Computed values

Crystal  Symmetry  Case  Theory  Calculated band gap [eV]  observed
zincblende MgTe  -  +1% biaxial strain in the (110) plane  PBEsol  2.23  unstrained MgTe (F-43m): band gap 3.6 eV
Cs₂SrZnBr₆  Fm3̄m, no. 225  -  HSE06  4.13  -
Li₃NbS₄  P4̄3m, no. 215  -  HSE06  3.76  -
Y3Mg3Rh2Cu  P-62m  -  r²SCAN  0.00  -
Mg₂HfGa₅(100) slab  I4/mmm, no. 139  10.0 Å film  HSE06  0.00  -
Ti₂FePd₉  P4/mmm, no. 123  +3% shear strain between [001] and [100]  HSE12s  0.00  -
Ti₃RuCN  Imm2, no. 44  -  HSE06  0.00  -
FrH₂AsO₄  Fdd2, no. 43  -  r²SCAN  4.64  -
RbUO₂(AsO₄)  C2/c, no. 15  -  HSE06  4.49  -
KMnF₃  I4/mcm, no. 140  -  r²SCAN+U  4.16  -
BaAuSbSe₃(010) slab  P2₁/m, no. 11  8.1 Å film  HSE06  1.77  -
Na₃Yb₂CrO₆  C2/m, no. 12  -  HSE06  4.45  -
Ni₂AuSn  I4/mmm, no. 139  -  PBEsol+DMFT  0.00  -
La₂Ga₃Al₅  Ibam, no. 72  -  r²SCAN  0.00  -
Rb₂TiIr₂WO₁₂  Cm, no. 8  -  HSE06  1.43  -
WCoCu4  F-43m  -  PBEsol  0.00  -
C₁₀H₁₀Br₆N₂O₂U  P1̄, no. 2  -  HSE06  3.65  -
NaPd₃B₂  P6/mmm, no. 191  -  r²SCAN  0.00  -
CsMnO₂  Fd3̄m, no. 227  -  HSE06  0.00  -
orthorhombic FeS₂  -  at 2 GPa  B1WC  2.23  -
Mg₂La₂Ag₃AuIn₂  C2, no. 5  on the lattice of Mg2La2Ag3AuAl2  HSE06  0.00  -
MgGaSnS₄  Imma, no. 74  -  HSE06  0.00  -
MgHg3Se3Te  P3m1  +3% biaxial strain in the (11-20) plane, other dimensions held  HSE06  0.00  -
YScCu₂Te₄  P2/m, no. 10  -  r²SCAN  0.40  -